| Crystal | Symmetry | Theory | Result | experiment |
|---|---|---|---|---|
| NaGe3P3 | No. 26 | DFT-r2SCAN | lattice constant a 3.630 Å; lattice constant b 8.412 Å; lattice constant c 10.444 Å | a = 3.628, b = 8.407, c = 10.332 Å (93 K, diffraction, on the paper's own axes) |
| W5Ge4Si6 | No. 107 | DFT-r2SCAN | lattice constant a 3.257 Å; lattice constant c 39.77 Å | - |
| AlB6N7 | No. 146 | DFT-HSE06 | lattice constant a 6.726 Å; lattice constant c 10.25 Å; density 2.354 g/cm³; mean distance to the nearest neighbour 1.455 Å | - |
| Ba4Ru3O10 | Cmce | RPBE | lattice constant a 5.879 Å; lattice constant b 13.421 Å; lattice constant c 13.446 Å | a = 5.776, b = 13.271, c = 13.083 Å (single crystal, 295 K, single-crystal X-ray diffraction, on the paper's own axes) |